DFT results

| Compound | Symmetry | System | Theory | Result | experiment |
|---|---|---|---|---|---|
| Ta2Si (ditantalum silicide) | I4/mcm | substitutional Au on the Si site, substituted fraction x = 1/8 | DFT (r2SCAN) | lattice constant a 6.217 Å; c lattice constant 5.059 Å; ⟨d⟩ from the doped site to its 10 NNs 2.678 Å; relative change in volume per atom 1.777 % | - |
| Ru2Cu2Zn3Cd | Fmmm | under biaxial strain of +1% in the (001) plane | DFT (r2SCAN) | lattice constant a 6.846 Å; lattice parameter b 7.982 Å; c lattice constant 8.120 Å; mass per unit volume 9.548 g/cm3; mean nearest-neighbour (NN) spacing 2.629 Å; shortest Zn–neighbor distance in the first coordination shell 2.629 Å | - |
| ScCoAgZn | Imm2 | - | DFT (r2SCAN) | lattice constant a 4.459 Å; lattice parameter b 4.462 Å; c lattice constant 6.318 Å; mass per unit volume 7.323 g/cm3; mean nearest-neighbour (NN) spacing 2.732 Å; average distance from Co to its 8 nearest neighbors 2.733 Å | - |
| Pd3ZnO6 | Cmmm | - | hybrid DFT (HSE06) | lattice constant a 7.094 Å; lattice parameter b 9.885 Å; c lattice constant 3.089 Å; mass per unit volume 7.368 g/cm3; mean nearest-neighbour (NN) spacing 1.988 Å; shortest O–neighbor distance in the first coordination shell 1.944 Å | - |
| orthorhombic lanthanum indium oxide | - | - | rVV10 | lattice constant a 6.042 Å; lattice parameter b 8.348 Å; c lattice constant 5.798 Å | a = 5.941, b = 8.219, c = 5.725 Å (orthorhombic perovskite, single crystal, Pnma setting, on the paper's own axes) |
| A15 V3Ir | - | - | revPBE+D3 | lattice constant a 4.698 Å | a = 4.788 Å (A15) |
| Zn2PBr | I-42d | substitutional Si on the P site, substituted fraction x = 1/10 | DFT (r2SCAN) | lattice constant a 5.706 Å; c lattice constant 11.60 Å; ⟨d⟩ from the doped site to its 4 NNs 2.343 Å; relative change in volume per atom 0.736 % | - |
| InGaTeS | Pm | Pm configuration, 0% heteroatomic pairs | HSE06+D3 | lattice constant a 6.939 Å; lattice parameter b 3.976 Å; c lattice constant 8.713 Å; mass per unit volume 4.910 g/cm3; mean nearest-neighbour (NN) spacing 2.538 Å | - |